DFT-HSE06 run on Ta3VRh2 (space group Fmm2) finished: E_form = -0.3 eV/atom
optB88-vdW run on ordered Mg0.5Cd0.25Zn0.25Te (11-20) surface (space group R3m), 11.2 Å thick finished: E_vac − E_CBM = 3.6 eV
r2SCAN+rVV10 run on TcCl3 (space group R-3m) finished: largest sphere-integrated spin magnetisation = 0.87 μB
DFT-r2SCAN run on MoCrCoIr (space group Pmmm) finished: elastic tensor component C44 = 141 GPa, elastic tensor component C55 = 169 GPa, elastic tensor component C66 = 199 GPa
DFT-r2SCAN run on W12SiB6 (space group Im-3) finished: imaginary part of the interband dielectric function at 3 eV = 19, imaginary part of the interband dielectric function at 5 eV = 15
DFT-HSE06 run on C5HB2N2 (space group R-3m) finished: computed smallest valence-to-conduction band separation at the same k-point = 3.97 eV
DFT-HSE06 run on scheelite-type YVO4 (space group I41/a), Cl on O's site finished: (+1/0) level relative to the valence band maximum = 2.54 eV, (+1/0) level's depth below the conduction band minimum = 1.86 eV
r2SCAN with HSE06 band edges run on Na2PdP2O7 (space group C2/c), sodium on the palladium site (remark: further charges may be stable) finished: 0–0 transition energy for electron capture starting from charge state 0 = 2.21 eV, E_rel (e⁻ capture at q = 0) = 0.90 eV, mean phonon energy ħω for electron capture at q = 0 = 93 meV, S (Huang–Rhys, lower bound) for e⁻ capture at q = 0 = 9.7, classical electron capture barrier for charge state 0 = 0.48 eV, PL peak position for radiative electron capture by the 0 charge state = 1.31 eV
DFT-r2SCAN run on WFeSn (space group F-43m) finished: B/G = 2.41, longitudinal wave velocity = 5.15 km/s, shear sound velocity = 2.66 km/s, average sound velocity = 2.98 km/s, Θ_D = 347 K, lower limit of lattice thermal conductivity = 0.89 W/(m·K)
DFT-r2SCAN run on LaCoGe2 (001) surface (space group Cmcm), outermost layer LaCoGe2, subsurface LaCoGe2 finished: γ_surf = 1.1 J/m2
r2SCAN+rVV10 shifted to the HSE06 gap run on C7H11N3O2S (space group P-1) finished: refractive index (589 nm, 21° from c) = 1.59, real part of the refractive index at 589 nm with the electric field 36° off the b axis = 1.85, n (λ = 589 nm, E at 47° to a) = 2.05
DFT-r2SCAN run on BaCuF4 (space group Cmc2_1) finished: average volume per atom = 14 A^3/atom; vs observed: volume = 14.46 Å³/atom (diffraction)
DFT-r2SCAN run on Ba2MnNbS6 (space group Fm-3m) finished: volume dependence of the magnetic moment, ∂ln m/∂ln V = 0.63, bulk modulus = 65.2 GPa
r2SCAN+rVV10 run on copper aluminum ditelluride (space group Pm) finished: principal EFG component V_zz at the Cu site = -2.27 ×10²¹ V/m², Cu quadrupolar asymmetry parameter η_Q = 0.10, magnitude of e²qQ/h at the Cu site = 12.1 MHz, max. NQR freq. (Cu) = 6.04 MHz, principal EFG component V_zz at the Al site = -0.27 ×10²¹ V/m², Al quadrupolar asymmetry parameter η_Q = 0.42
r2SCAN+U run on BiCoO(PO4) (space group P21/c), at 300 K finished: cubic-to-harmonic force ratio in percent at classical thermal displacements = 13, percentage contribution of four-phonon processes to the scattering of heat-carrying phonons = 9, Wigner coherence term as a percentage of total κ_L = 17
DFT-r2SCAN run on Ba2Pd6InSb (space group R-3m) finished: imaginary part of the interband dielectric function at 0.5 eV = 29, imaginary part of the interband dielectric function at 0.75 eV = 38, imaginary part of the interband dielectric function at 1 eV = 37, imaginary part of the interband dielectric function at 1.25 eV = 23, imaginary part of the interband dielectric function at 1.5 eV = 18, imaginary part of the interband dielectric function at 2 eV = 16